First-principles data

## orthorhombic DyPdAl
r²SCAN results
elastic constant C44: 63.0 GPa
elastic constant C55: 22.6 GPa
elastic constant C66: 31.4 GPa

## Ca3ZnIn3Ge2 (calcium zinc indium germanide) (P-62m, hexagonal)
r²SCAN results
D(E_F): 0.31 per eV per atom

## KBePO4 (Pna21), C on O's site, site 4a at 0.01 0.59 0.01
HSE06 results
(-/2-) CTL above the VBM: 6.05 eV
(-/2-) CTL below the CBM: 1.16 eV

## RbCaAlTe3 (Cmcm)
r2SCAN+rVV10 shifted to the HSE06 gap results
calculated energy difference ΔE (absorption onset minus band gap): 0.55 eV
lowest photon energy with direct absorption coefficient α_dir ≥ 10 μm⁻¹: 3.82 eV
589 nm absorption coefficient due to k-conserving transitions: 0.42 per μm
theoretical maximum power conversion efficiency of a 0.5 μm thick solar cell from direct absorption: 12.2 %

## Ba3PuRe2N8 (barium plutonium rhenium nitride) (P-3m1, trigonal)
r²SCAN results
m* of holes parallel to the (001) plane: 3.7 m_e
m_h* along c: 4.5 m_e

## intermetallic Ba2Zn3GaSn4 (P-4m2, tetragonal)
r²SCAN results
remark: metallic, and in good metals electrons carry most of the heat
ratio of bulk modulus to shear modulus: 2.02
speed of sound (longitudinal): 3.56 km s⁻¹
shear wave velocity: 1.94 km s⁻¹
Debye velocity: 2.17 km s⁻¹
Debye temperature (Θ_D): 218 K
κ_L,min: 0.47 W m⁻¹ K⁻¹

## Sr2OsO5 (strontium osmium oxide) (Pnma, orthorhombic), 189Os Mössbauer spectrum
r²SCAN results
Os Mössbauer isomer shift with respect to the ¹⁸⁹Ir source: -1.07 mm/s

## wurtzite ZnS (P6_3mc, hexagonal)
r2SCAN with HSE06 band edges results
p-type pinning level above the valence band edge: -0.45 eV
E_C − E_F at the n-type dopability limit: 0.20 eV

## Zr3BN (R32, rhombohedral)
LAK results
remark: doubtful: it includes the strain energy of another functional's geometry
ΔH_f: -0.96 eV/atom

## NaPbPdF6 (sodium lead palladium fluoride) (P4_2nm, tetragonal)
r²SCAN results
energy above the convex hull: 61 meV atom⁻¹
cohesive energy: 3.63 eV/atom
ρ: 5.24 g/cm^3
formation enthalpy with spin-orbit coupling: -2.121 eV/atom

## Mg3HgSe4 (magnesium mercury selenide) (P-43m, cubic), Al_Mg defect, optimal growth conditions for forming the defect
r2SCAN+rVV10 with HSE06 band edges results
ΔE_f(q = +1) with the Fermi energy at the VBM: -1.40 eV
ΔE_f(q = 0) with the Fermi energy at the VBM: 0.90 eV
ΔE_f(q = -1) with the Fermi energy at the VBM: 3.81 eV

## Li3Ra2TaN4 (lithium radium tantalum nitride) (C2/c, monoclinic)
r²SCAN results
ΔH_f: -0.94 eV/atom

## intermetallic MgFeRh2 (P4/mmm, tetragonal)
r²SCAN results
ε_1 at 633 nm: 5.2
imaginary part of the relative permittivity at 633 nm: 25

## CuIr2Te4 (copper iridium telluride) (Fd-3m, cubic)
r²SCAN results
ε_1 at 633 nm: 13
imaginary part of the relative permittivity at 633 nm: 13

## MgTiPtPd (F-43m)
EAM (force field) results
volume: 17.1 Å3/atom

## LaCoP (lanthanum cobalt phosphide) (I4_1md, tetragonal), cell parameters taken from LaRhP
HSE06 results
magnetic moment per atom: 0.33 μ_B/atom

## CsTmZnTe3 (cesium thulium zinc telluride) (Cmcm, orthorhombic)
revPBE+D3 results
a-axis length: 4.301 angstrom
lattice parameter b: 16.730 angstrom
c: 11.411 angstrom
experiment: a = 4.347, b = 16.712, c = 11.516 Å (153 K, diffraction, on the paper's own axes)

## MnMoTeO6 (P2_12_12, orthorhombic)
HSE06 results
size of the largest magnetic moment inside any manganese atomic sphere: 4.22 μ_B

## Fr3(B12H12)Br (R-3m, rhombohedral)
r²SCAN results
electric field gradient V_zz at Fr: -12.5 ×10²¹ V/m²
francium electric field gradient (EFG) asymmetry parameter: 0.13
electric field gradient V_zz at Br: -0.73 ×10²¹ V/m²
bromine electric field gradient (EFG) asymmetry parameter: 0.00
magnitude of C_Q(Br): 5.42 MHz
highest nuclear quadrupole resonance frequency of bromine: 2.71 MHz

## SnTaO3 (tin tantalum oxide) (C2, monoclinic)
HSE06 + spin-orbit coupling results
σ/τ (no doping, third principal direction, T = 300 K): 0.018 ×10¹⁸ per Ω m s
σ/τ (no doping, third principal direction, T = 600 K): 0.054 ×10¹⁸ per Ω m s
σ/τ (no doping, third principal direction, T = 900 K): 0.091 ×10¹⁸ per Ω m s

## Cu2InO4 (copper indium oxide) (I4_1/a, tetragonal)
r²SCAN results
electron density-of-states effective mass: 2.7 m_e
effective density of states at the conduction band edge at 300 K: 1.1e+20 cm^-3
spacing of the two lowest conduction bands in the spin channel of the CBM: 0.33 eV
effective mass of a hole (m*_h): 3.8 m_e
DOS effective mass m*_DOS (holes): 8.8 m_e
effective valence band density of states (300 K): 6.6e+20 cm^-3

## intermetallic RhAu2Zn3 (001) surface (P4/mmm, tetragonal), Zn-terminated, with Rh beneath
r²SCAN results
electron work function: 3.62 eV

## Sr2CaTe3 (strontium calcium telluride) (P-3m1, trigonal), electron carriers
r2SCAN + spin-orbit coupling results
Seebeck coefficient at 600 K and a carrier concentration of 1e+18 cm⁻³: -574 μV K⁻¹
Seebeck coefficient at 600 K and a carrier concentration of 1e+19 cm⁻³: -377 μV K⁻¹
Seebeck coefficient at 600 K and a carrier concentration of 1e+20 cm⁻³: -189 μV K⁻¹
Seebeck coefficient at 600 K and a carrier concentration of 1e+21 cm⁻³: -57 μV K⁻¹

## Y4Si3Ge (Cm, monoclinic)
r²SCAN results
average DOS within approximately ±0.4 eV of the Fermi level: 0.483 states/eV per atom
highest phonon frequency at q = 0 for the cell used in the calculation: 327.6 cm-1
YSi–YGe mixing energy (Cmcm endmembers as reference): 4.030 meV atom⁻¹

## Ag4TeS5 (101) surface (I4/m, tetragonal)
r2SCAN+rVV10 results
γ_surf: 0.60 J m-2

## AlGaAs2(100) [zincblende (110)]/CuAlSe2(110) junction
r2SCAN+rVV10 results
remark: not checked against measurements
valence band discontinuity ΔE_v (positive if higher in the film): 0.12 eV
conduction band discontinuity ΔE_c (positive if higher in the film): -0.03 eV

## SnGeSSe (P21/m), sheet, 1 layer
rev-vdW-DF2 results
cleaving energy: 0.44 J m-2

## intermetallic RhIr3 (Cmmm, orthorhombic)
r²SCAN results
ρ: 20.05 g/cm^3
average distance from each atom to its closest neighbor: 2.709 angstrom
a-axis length: 5.418 angstrom
lattice parameter b: 7.669 angstrom
c: 2.709 angstrom
average distance from the Rh site to its 12 nearest neighbors: 2.710 angstrom

## InP(110)/GdAlO3(100) junction
r2SCAN+rVV10 with HSE06 band edges results
remark: 4f levels left out
valence band discontinuity ΔE_v (positive if higher in the film): 2.75 eV
conduction band discontinuity ΔE_c (positive if higher in the film): -2.70 eV

## Sr3Sb2O8 (R-3m, rhombohedral), biaxially strained by +2% in the (0001) plane
PBEsol results
volume: 16.1 Å3/atom

## amorphous Sb42Te58
r2SCAN+rVV10 results
remark: a learned potential made the glass
mass density: 5.849 g/cm^3
Young's modulus E: 20.246 GPa
mean number of nearest neighbours: 2.617
mean bond length ⟨d⟩: 2.890 angstrom
per-atom formation energy: 0.003 eV/atom

## alpha-Ti (0001) surface, Ti-terminated, with Ti beneath
r²SCAN results
electron work function: 4.52 eV
experiment: work function 4.45 eV (hcp, (0001) face)